Computed values

DFT (r2SCAN) gives TiTaPd4 [P4/mmm] an energy above the hull (EAH) of 13 meV/atom, a cohesive energy of the solid of 5.39 eV per atom, a total density of states (TDOS) at EF of 0.33 per eV per atom, a bare Sommerfeld coefficient of 4.68 mJ/(mol K²), a mass density of 11.66 g cm⁻³ and a ΔEf with SOC of -0.551 eV per atom.
DFT (r2SCAN) gives hexagonal In3Rh9Si2Y3 [P-62m, #189] an energy above the hull (EAH) of 0.0 meV/atom, a cohesive energy of the solid of 5.45 eV per atom, a total density of states (TDOS) at EF of 0.45 per eV per atom, a bare Sommerfeld coefficient of 17.9 mJ/(mol K²) and a mass density of 9.21 g cm⁻³.
DFT (r2SCAN) predicts that BiRh3O6 [Cmmm] has an energy above the hull (EAH) of 3 meV/atom, a cohesive energy of the solid of 4.56 eV per atom, a total density of states (TDOS) at EF of 0.41 per eV per atom, a bare Sommerfeld coefficient of 9.6 mJ/(mol K²), a mass density of 8.66 g cm⁻³ and a ΔEf with SOC of -0.960 eV per atom.
r2SCAN+rVV10 gives amorphous La60Zr40 oxide (remark: a learned potential made the glass) a phonon contribution to the entropy at 300 K of 2.80 k_B per atom and an energy of zero-point motion of 56.4 meV/atom.
r2SCAN, harmonic gives hexagonal GeMnNb [P-62m, #189] a r2SCAN first phonon gap ω_top/ω_bottom (no gap = 1) of 1, a zero-point energy (ZPE) calculated with r2SCAN of 36.0 meV/atom and a harmonic vibrational entropy at 298 K from r2SCAN of 87.6 J/(mol K).
DFT (r2SCAN) predicts that tetragonal Sr3YZn4 [P4/mmm, #123] has an energy above the hull (EAH) of 69 meV/atom, a cohesive energy of the solid of 2.14 eV per atom, a total density of states (TDOS) at EF of 0.64 per eV per atom, a bare Sommerfeld coefficient of 12.16 mJ/(mol K²) and a mass density of 4.66 g cm⁻³.
DFT (r2SCAN) predicts that tetragonal CaCo4Ge6 [I-42m, #121] has an energy above the hull (EAH) of 4 meV/atom, a cohesive energy of the solid of 4.25 eV per atom, a total density of states (TDOS) at EF of 0.33 per eV per atom, a bare Sommerfeld coefficient of 8.6 mJ/(mol K²) and a mass density of 7.15 g cm⁻³.
DFT (r2SCAN) predicts that Ce2PmHoN4 [P2/m] has an energy above the hull (EAH) of 19 meV/atom, a total density of states (TDOS) at EF of 0.48 per eV per atom, a bare Sommerfeld coefficient of 8.96 mJ/(mol K²), a mass density of 8.47 g cm⁻³ and a μ_tot (excl. Pm 4f and Ho 4f moments) of 0.00 μB per formula unit.
DFT (r2SCAN) gives orthorhombic AgFO2 [C2221, #20] a heat capacity Cv at 50 K of 32.0 J/(mol K), a heat capacity Cv at 100 K of 58.4 J/(mol K), a heat capacity Cv at 200 K of 79.6 J/(mol K), a heat capacity Cv at 298 K of 86.0 J/(mol K), a heat capacity Cv at 600 K of 93.6 J/(mol K) and a heat capacity Cv at 1000 K of 97.2 J/(mol K).
DFT (r2SCAN) predicts that hexagonal Au4LaPd [P-6m2, #187] has an energy above the hull (EAH) of 60 meV/atom, a cohesive energy of the solid of 4.19 eV per atom, a total density of states (TDOS) at EF of 0.44 per eV per atom, a bare Sommerfeld coefficient of 6.30 mJ/(mol K²), a mass density of 13.97 g cm⁻³ and a ΔEf with SOC of -0.586 eV per atom.
DFT (r2SCAN) predicts that orthorhombic Ir2TaZr [Amm2, #38] has an energy above the hull (EAH) of 38 meV/atom, a cohesive energy of the solid of 7.76 eV per atom, a total density of states (TDOS) at EF of 0.56 per eV per atom, a bare Sommerfeld coefficient of 5.32 mJ/(mol K²), a mass density of 15.78 g cm⁻³ and a ΔEf with SOC of -0.789 eV per atom.
PBEsol+DMFT gives tetragonal AsTiZr [I4/mmm, #139] (at 15 GPa) a Sommerfeld coefficient of 4.095 mJ/(mol K²).
PBEsol+DMFT predicts that tetragonal Au2Mo3 [I4/mmm, #139] has a Sommerfeld coefficient of 9.520 mJ/(mol K²).
PBEsol+DMFT predicts that MnGe [P213] has a Sommerfeld coefficient of 20.28 mJ/(mol K²). When it is measured, the Sommerfeld coefficient is 16 mJ/(mol K²).
DFT (r2SCAN) gives trigonal Cr2C (dichromium carbide) [P-31m, #162] an energy above the hull (EAH) of 21 meV/atom, a cohesive energy of the solid of 4.84 eV per atom, a total density of states (TDOS) at EF of 0.27 per eV per atom, a bare Sommerfeld coefficient of 1.89 mJ/(mol K²) and a mass density of 6.15 g cm⁻³.
PBEsol+DMFT predicts that cubic NNi8 [Fm-3m, #225] (+1.5% uniaxial strain along [001]) has a Sommerfeld coefficient of 87.363 mJ/(mol K²).
DFT (r2SCAN) gives Ag5GaAl [Cmcm] an energy above the hull (EAH) of 57 meV/atom, a cohesive energy of the solid of 2.96 eV per atom, a total density of states (TDOS) at EF of 0.24 per eV per atom, a bare Sommerfeld coefficient of 3.92 mJ/(mol K²) and a mass density of 8.71 g cm⁻³.
PBEsol+DMFT predicts that tetragonal FeTa5 [P4/mmm, #123] has a Sommerfeld coefficient of 15.258 mJ/(mol K²).
DFT (r2SCAN) gives orthorhombic BiS4Y6 [Cmcm, #63] an energy above the hull (EAH) of 11 meV/atom, a cohesive energy of the solid of 5.38 eV per atom, a total density of states (TDOS) at EF of 0.64 per eV per atom, a bare Sommerfeld coefficient of 16.6 mJ/(mol K²), a mass density of 5.56 g cm⁻³ and a ΔEf with SOC of -1.844 eV per atom.
DFT (r2SCAN) gives orthorhombic FeMnP2 [Pmc21, #26] an energy above the hull (EAH) of 4 meV/atom, a cohesive energy of the solid of 4.17 eV per atom, a total density of states (TDOS) at EF of 0.32 per eV per atom, a bare Sommerfeld coefficient of 3.04 mJ/(mol K²) and a mass density of 6.06 g cm⁻³.
r2SCAN+rVV10 gives antimony-tellurium-selenium glass (40 at.% Sb, 26 at.% Te and 34 at.% Se) (remark: a learned potential made the glass) a phonon contribution to the entropy at 300 K of 5.74 k_B per atom and an energy of zero-point motion of 19.3 meV/atom.
r2SCAN+rVV10 gives rhombohedral CdHgSeTe [R3m, #160] a heat capacity Cv at 50 K of 53.2 J/(mol K), a heat capacity Cv at 100 K of 81.2 J/(mol K), a heat capacity Cv at 200 K of 94.4 J/(mol K), a heat capacity Cv at 298 K of 97.2 J/(mol K), a heat capacity Cv at 600 K of 99.2 J/(mol K) and a heat capacity Cv at 1000 K of 99.6 J/(mol K).
DFT (r2SCAN) predicts that orthorhombic B2Ir2Pr [Fddd, #70] has a heat capacity Cv at 50 K of 30.5 J/(mol K), a heat capacity Cv at 100 K of 60.5 J/(mol K), a heat capacity Cv at 200 K of 88.5 J/(mol K), a heat capacity Cv at 298 K of 103.0 J/(mol K), a heat capacity Cv at 600 K of 118.0 J/(mol K) and a heat capacity Cv at 1000 K of 122.0 J/(mol K).
r2SCAN+U predicts that monoclinic LuO4W [P2/c, #13] has a lattice vibrational entropy at 50 K of 9.0 J/(mol K), a lattice vibrational entropy at 100 K of 32.4 J/(mol K), a lattice vibrational entropy at 200 K of 81.6 J/(mol K), a lattice vibrational entropy at 298 K of 122.4 J/(mol K), a lattice vibrational entropy at 600 K of 211.8 J/(mol K) and a lattice vibrational entropy at 1000 K of 285.0 J/(mol K).
PBEsol+DMFT predicts that orthorhombic FeMn3Ta4 [Pmmm, #47] has a Sommerfeld coefficient of 16.928 mJ/(mol K²).
PBEsol+DMFT predicts that Ti2GaAl [Fm-3m] (on the lattice of Sc2GaAl) has a Sommerfeld coefficient of 24.100 mJ/(mol K²).
PET-OMat, anharmonic (SCPH), at 300 K, on a structure that the potential relaxed and DFT didn't predicts that hexagonal Co2Ga3Y [P6/mmm, #191] (temperature: 300) has a SCPH atomic volume at 300 K using a machine learning interatomic potential of 15.98 Å^3/atom and a lattice vibrational entropy at T = 300 K (SCPH, ML force field) of 208.8 J/(mol K).
DFT (r2SCAN) predicts that orthorhombic BaGa2Ir [Cmcm, #63] has an energy above the hull (EAH) of 30 meV/atom, a cohesive energy of the solid of 4.30 eV per atom, a total density of states (TDOS) at EF of 0.48 per eV per atom, a bare Sommerfeld coefficient of 4.52 mJ/(mol K²), a mass density of 8.35 g cm⁻³ and a ΔEf with SOC of -0.583 eV per atom.
DFT (r2SCAN) gives rhombohedral CeK4N8Pa3 [R-3m, #166] an energy above the hull (EAH) of 68 meV/atom, a cohesive energy of the solid of 5.29 eV per atom, a total density of states (TDOS) at EF of 0.59 per eV per atom, a bare Sommerfeld coefficient of 22.2 mJ/(mol K²), a mass density of 6.40 g cm⁻³ and a ΔEf with SOC of -1.273 eV per atom.
PET-MAD, harmonic, on a structure that the potential relaxed and DFT didn't gives monoclinic O6SeSr2Zn [P21, #4] a first phononic band gap edge ratio from a machine-learned interatomic potential (upper/lower, 1 when there is no gap) of 1.17, a zero-point energy from a machine-learned potential of 61.5 meV/atom and a MLIP vibrational entropy S_vib at 298 K of 243 J/(mol K).
DFT (r2SCAN) predicts that tetragonal Ge2PrRh2 [I4/mmm, #139] has a lattice vibrational entropy at 50 K of 16.0 J/(mol K), a lattice vibrational entropy at 100 K of 56.5 J/(mol K), a lattice vibrational entropy at 200 K of 124.5 J/(mol K), a lattice vibrational entropy at 298 K of 170.0 J/(mol K), a lattice vibrational entropy at 600 K of 254.5 J/(mol K) and a lattice vibrational entropy at 1000 K of 318.0 J/(mol K).
DFT (r2SCAN) gives tetragonal CoGa2Ir [P4/mmm, #123] an energy above the hull (EAH) of 78 meV/atom, a cohesive energy of the solid of 4.68 eV per atom, a total density of states (TDOS) at EF of 0.20 per eV per atom, a bare Sommerfeld coefficient of 1.88 mJ/(mol K²), a mass density of 12.41 g cm⁻³ and a ΔEf with SOC of -0.284 eV per atom.